DFT results

We ran r²SCAN on LiPbYS3 (C2/m) and found that its E_hull is 29 meV/atom, its cohesive energy is 4.50 eV per atom, its calculated density is 4.91 g/cm3 and its formation energy with SOC is -1.563 eV per atom.
We ran r2SCAN with HSE06 band edges on a crystalline V3HfN4/a-HfO2 stack (remark: a learned potential made the glass; doubtful) and found that its ΦBp is 4.28 eV.
When Ca2Au4InSi3 (P-4m2) is calculated with r²SCAN (remark: metallic, and in good metals electrons carry most of the heat), the Pugh's ratio B/G is 3.24, the longitudinal sound velocity vL is 3.88 km/s, the transverse sound velocity is 1.81 km/s, the average sound speed v_avg is 2.04 km/s, the Debye temperature θD is 224 K and the κL,min is 0.57 W/(m K).
We ran r²SCAN on La2RhPd3Sn4 (P-4m2) and found that its width of the hyperbolic region is 0.00 eV and its mean imaginary dielectric constant ε₂ due to interband transitions at wavelengths of 800 to 2500 nm is 30.
When O-site F in brannerite-type magnesium metavanadate (C2/m) (site 4i at 0.35 0 0.89) is calculated with r2SCAN with HSE06 band edges, the E_ZPL (hole capture, initial charge 0) is 2.64 eV, the lattice relaxation energy for hole capture by the 0 charge state is 0.49 eV, the mean energy of the phonons coupled to hole capture by a centre of charge 0 is 95 meV, the lower bound to the Huang-Rhys S factor for hole capture at a centre in charge state 0 is 5.1, the classical hole capture barrier from the configuration coordinate diagram (initial charge 0) is 2.36 eV and the emission peak energy for radiative hole capture in charge state 0 is 2.15 eV.
When SrPbTeO6 (P-31c) is calculated with r²SCAN, the E_hull is 0.0 meV/atom, the cohesive energy is 4.31 eV per atom, the calculated density is 6.28 g/cm3 and the formation energy with SOC is -1.615 eV per atom.
We ran r²SCAN on VIr3 (Pm-3m) (at 6 GPa) and found that its mean atomic volume is 13.6 Å^3/atom. Experimentally, VIr3 (Pm-3m) at ambient pressure has a volume of 13.83 Å³/atom (diffraction).
We ran r2SCAN+rVV10 on BaCuSiTe3 (Pc) and found that its NN Si–Si separation is 2.35 Å, its nearest-neighbour bond length d(Si–Te) is 2.52 Å, its nearest-neighbour bond length d(Cu–Te) is 2.56 Å, its nearest-neighbour bond length d(Ba–Cu) is 3.34 Å and its nearest-neighbour bond length d(Ba–Te) is 3.44 Å.
We ran GGA-PBE on RbTbSe2 (R-3m) and found that its formation energy per atom is -1.74 eV per atom.
We ran r²SCAN on Ac2HgOsO8 (C2/m) and found that its formation energy per atom is -2.07 eV per atom.
We ran HSE on ordered Y2Se0.5S1.5Te (C2) and found that its Debye temperature derived from elastic moduli is 250.6 K.
When RhPdIn2 (P4/mmm) (P4/mmm order with 33% unlike pairs) is calculated with r²SCAN, the mean atomic volume is 17.0 Å^3/atom.
We ran LDA, Reuss's bound, as under hydrostatic pressure on szomolnokite (FeSO4·H2O) and found that its bulk elastic modulus is 57 GPa. When it is measured, the bulk modulus is 45.2 GPa (high-pressure XRD).
We ran GGA-PBEsol on Mg3Ti4Al (P4/mmm) and found that its mean atomic volume is 17.7 Å^3/atom.
We ran r²SCAN on Sc6Mg5Sb (Cmmm) and found that its Vzz at the Sb nucleus is -1.87 ×10²¹ V/m², its asymmetry parameter of the electric field gradient at Sb is 0.92, its absolute value of the nuclear quadrupole coupling constant of antimony is 24.6 MHz and its Sb NQR frequency ν_NQR (highest line) is 6.59 MHz.
We ran r2SCAN+rVV10 on Ga4Bi3As (P-43m) and found that its absolute value of the nuclear quadrupole coupling constant of bismuth is 55.6 MHz, its Bi NQR frequency ν_NQR (highest line) is 9.26 MHz and its Vzz at the As nucleus is 0.00 ×10²¹ V/m².
We ran r2SCAN with HSE06 band edges on an In vacancy defect in cubic indium zinc sulfide (remark: further charges may be stable) and found that its ZPL (e⁻ capture at q = +2) is 1.69 eV, its dFC (electron capture, initial charge state +2) is 0.66 eV, its average phonon energy ⟨ħω⟩ for electron trapping at a defect of charge +2 is 28 meV, its lower bound to the Huang-Rhys S factor for electron capture at a centre in charge state +2 is 23.7, its classical nonradiative multiphonon (NMP) barrier for electron capture in charge state +2 is 0.41 eV and its luminescence peak if a centre of charge +2 captures an electron radiatively is 1.04 eV.
When Ca2YGaO (P4/mmm) is calculated with r²SCAN, the average atomic basin volume of calcium from Bader analysis is 14.2 Å3, the average atomic basin volume of yttrium from Bader analysis is 18.6 Å3, the average atomic basin volume of gallium from Bader analysis is 44.1 Å3 and the average atomic basin volume of oxygen from Bader analysis is 14.3 Å3.
We ran r²SCAN on CuNiTe3 (Cmc21) and found that its average atomic basin volume of copper from Bader analysis is 13.6 Å3, its average atomic basin volume of nickel from Bader analysis is 12.9 Å3 and its average atomic basin volume of tellurium from Bader analysis is 28.2 Å3.
When RbKAuAs (Amm2) is calculated with r2SCAN+D3(BJ), the relative energy vs. the P21/m polymorph is 5.09 meV/atom.
When the (010) surface of Cd3ZnO4 (Pmn21) (ending in Cd2O2 over CdZnO) is calculated with r²SCAN, the out-of-plane displacement of outer oxygen atoms (positive away from the slab centre) is -0.01 Å and the out-of-plane displacement of outer cadmium atoms (positive away from the slab centre) is -0.32 Å.
When V5Ge3C (P63/mcm) is calculated with r²SCAN, the largest site-resolved magnetic moment is 0.87 μB, the net magnetization is 0.00 T, the Fermi-level spin polarization magnitude is 0.00 % and the energy gain of the FM state over the most stable alternative spin configuration is -9 meV per magnetic atom.
When Ag5(PO4)Se (P4/nmm) is calculated with GW (G₀W₀@r2SCAN), the calculated band gap is 1.52 eV.
When cotunnite-type calcium hydride is calculated with DFT-LDA, the formation energy per atom is -0.75 eV per atom. In the lab, CaH2 (Pnma) shows a formation enthalpy of -188.7 kJ/mol (orthorhombic, 298 K).